DFT results

At the DFT (r2SCAN) level, Zn₂SnSiAs₃P in P1, #1 shows a volume of 22.6 Å³ per atom.
According to DFT (PBEsol), HfVGe₄ in C2/m, #12 has a volume of 16.0 Å³ per atom.
According to DFT (PBEsol), AgCu₂GaS₄ in Pmn2₁, #31 (uniaxial strain ∥ [001]: -3%) has a volume of 18.6 Å³ per atom.
At the DFT (r2SCAN) level, Mn4Zn5Ga2 in P2/m shows a volume of 14.6 Å³ per atom.
At the r2SCAN+rVV10 level, RbSbCl₂F₂ in P2/c, #13 shows a volume of 24.1 Å³ per atom.
At the DFT (r2SCAN) level, Mg₃Au₂In in P-3m1, #164 shows a volume of 18.9 Å³ per atom.
According to DFT (r2SCAN), K₂NaBO₃ in C2, #5 has a volume of 15.4 Å³ per atom.
According to HISS, TaTiSi₄ in C2/m, #12 has a volume of 14.1 Å³ per atom.
According to DFT (r2SCAN), NiRhAl2 in I-4m2 has a volume of 12.8 Å³ per atom.
According to DFT (r2SCAN), Nb3MoCo2Cu2 in P4mm has a volume of 14.3 Å³ per atom.
At the DFT (r2SCAN) level, ScSeTe in P-1, #2 shows a volume of 26.7 Å³ per atom.
At the PET-OMAD-S+D3(BJ) (machine-learned potential) level, InGa₄PAs₄ in R3m, #160 (ε_biax = +1.5% in the (0001) plane) shows a volume of 23.0 Å³ per atom.
Measurements on Tc (P63/mmc) find a volume of 14.30 Å³/atom (diffraction). According to HSEsol, hexagonal close-packed Tc has a volume of 13.7 Å³ per atom.
According to r2SCAN+rVV10, BaHoAgSe₃ in Cmcm, #63 has a volume of 26.4 Å³ per atom.
At the DFT (r2SCAN) level, Ca3Pd6In2 in Im-3m shows a volume of 21.0 Å³ per atom.
According to r2SCAN+rVV10, C15H11AgCl3N5O3 in P-1 has a volume of 11.1 Å³ per atom.
At the DFT (r2SCAN) level, Ti₆Sn₂Sb in P-62m, #189 shows a volume of 19.0 Å³ per atom.
According to DFT (r2SCAN), Ba2Pd5In4 in Fmmm has a volume of 23.9 Å³ per atom.
According to DFT (r2SCAN), Au₆Bi₅ in Cmmm, #65 has a volume of 24.1 Å³ per atom.
At the PET-OMat-S (machine-learned potential) level, Heusler VRu₂Ga shows a volume of 13.6 Å³ per atom.
According to PET-OMAD-S (machine-learned potential), Tl2CuAuI6 in I4/mmm has a volume of 35.1 Å³ per atom.
According to MACE-MPA-0 (machine-learned potential), TiFe₄In in F-43m, #216 has a volume of 13.6 Å³ per atom.
At the SCAN+rVV10 level, LuMoN2 in R-3m shows a volume of 11.2 Å³ per atom.
At the r2SCAN+U level, Ba3CuNb2O9 in C2/m shows a volume of 13.8 Å³ per atom.